Lutetium
Electron affinity: 23 kJ/mol

Hafnium
Electron affinity: 17 kJ/mol

Tantalum
Electron affinity: 32 kJ/mol

Tungsten
Electron affinity: 79 kJ/mol

Rhenium
Electron affinity: 5.8 kJ/mol

Osmium
Electron affinity: 104 kJ/mol